Simulation summary

compound	symmetry	system	method	remark	result	measured
BaRh2P2	I4/mmm	-	vdW-DF-cx	-	volume 19 Å^3/atom	-
TiRuH	P4/mmm	-	DFT (r2SCAN)	-	crystallographic density Dx 7.85 g/cc; energy of cohesion 4.88 eV atom⁻¹; density of states at the Fermi energy 0.491 per eV per atom	-
CsInO2	I-42d	-	G₀W₀@r²SCAN	-	lowest direct r2SCAN+G0W0 bandgap 3.91 eV; difference between the direct and fundamental band gaps (G0W0 from r2SCAN) 0.00 eV	-
Au3Cd3Ga	R3c	no spin	DFT (r2SCAN)	-	crystallographic density Dx 12.04 g/cc; energy of cohesion 2.49 eV atom⁻¹; density of states at the Fermi energy 0.31 per eV per atom	-
Au2ThF6	P-62m	-	DFT (r2SCAN)	-	volume 15 Å^3/atom	-
BaNiSn3	I4mm	-	DFT-PBEsol	-	phonon contribution to the resistivity at T = 300 K along the best-conducting axis 17.36 μΩ·cm; resistivity anisotropy ρ_max/ρ_min 1.44; resistivity due to phonon scattering at 77 K, calculated with Ziman's formula 3.75 μΩ·cm; temperature coefficient of the phonon-limited resistivity at 300 K 0.35 % per K; electron mean free time in the Drude model at 300 K 14.5 fs; plasma frequency (PBEsol) 4.18 eV	-
LiHfF5	C2/c	-	DFT (r2SCAN)	-	crystallographic density Dx 4.49 g/cc; energy of cohesion 5.54 eV atom⁻¹	-
In3P2Sb	P3m1	-	PET-OMAD-S+D3(BJ) (machine-learned potential)	-	E_form -0.1 eV atom⁻¹	-
Hf3AlN	Cmcm	-	r²SCAN+rVV10	-	volume 16 Å^3/atom	-
layered perovskite strontium orthotitanate	-	-1.5% uniaxial strain along [001]	DFT-PBEsol	-	lattice parameter a 3.891 Å; unit-cell parameter c 12.33 Å; crystallographic density Dx 5.106 g/cc; mean distance to the closest neighbouring atom 2.086 Å; minimum first-shell coordination distance d_min of Ti 1.946 Å; longest Ti–X distance (X = first-shell neighbor) 1.964 Å	unstrained Sr2TiO4 (I4/mmm): density 4.7 g/cm³; unstrained Sr2TiO4 (K2MgF4 type, I4/mmm): a = 3.884, c = 12.6 Å
ordered K0.5Li0.5F	C2/c	-	DFT (r2SCAN)	-	net spin moment 0.0 μB/atom	-
NiAs-type palladium monotelluride	-	-2.4% uniaxial strain along [0001]	DFT (r2SCAN)	-	density of states within about 0.2 eV of the Fermi energy 0.483 states/eV per atom; mean magnitude of the group velocity on the Fermi surface 6.112 10⁵ m/s; ħω_p (directional average) 6.000 eV; unscreened plasma energy in the basal plane 5.464 eV; Drude ħω_p (c-axis component) 6.949 eV; (ρλ)_avg over directions 9.376 10⁻¹⁶ Ω m²	-
NaCa(CN2)(N3)	P2/m	-	the Bethe-Salpeter equation (on r²SCAN's bands)	-	S1 exciton binding energy (BSE) 1.869 eV; first bright exciton energy above S1 1039 meV; total oscillator strength of the lowest bright exciton 0.39 per nm³; lowest bright exciton oscillator strength for optimally polarised light 1.2 per nm³; energy of the lowest singlet exciton relative to the lowest triplet 1068.8 meV	-
Ca2Pt9B5	P-6m2	-	DFT (r2SCAN)	-	volume 15 Å^3/atom	-
PtRhTe2I2	C2/m	-	r²SCAN+rVV10	-	volume 29 Å^3/atom	-
yttrium hafnate pyrochlore	-	-	DFT (r2SCAN)	-	volume 13 Å^3/atom	-
rock-salt CaTe	Fm-3m	-	DFT-PBE	without LO-TO splitting	ω_max(Γ) 150 cm⁻¹	-
Sr2MoWO8	I-4	-	DFT-PBE	-	directionally averaged hole effective mass (harmonic mean) 2.761 mₑ; mixing energy relative to SrMoO4 and SrWO4 in the I41/a structure 0.140 meV/atom	-
CsCdAs	P63/mmc	start: r²SCAN	G₀W₀@r²SCAN	-	lowest direct r2SCAN+G0W0 bandgap 0.45 eV; difference between the direct and fundamental band gaps (G0W0 from r2SCAN) 0.00 eV	-
YGaN2	I41/amd	on the lattice of YAlN2	DFT-PBEsol	-	electron band mass 0.41 mₑ	-
cubic cadmium telluride	-	-1% biaxial strain in the (001) plane	LAK	-	lowest zone-center optical phonon frequency (negative if imaginary) 131.2 cm⁻¹	-
Sr2AlSiC6	P-6m2	-	DFT-PBEsol	-	crystallographic density Dx 3.33 g/cc; density of states at the Fermi energy 0.25 per eV per atom	-
C49 zirconium disilicide	-	-	DFT (r2SCAN)	-	electrical resistivity at 300 K 17 μΩ·cm	resistivity 35 μΩ cm (295 K)
vacancy-ordered double perovskite cesium tellurium chloride	-	-	DFT-PBEsol	-	volume 32 Å^3/atom	volume 31.65 Å³/atom (diffraction)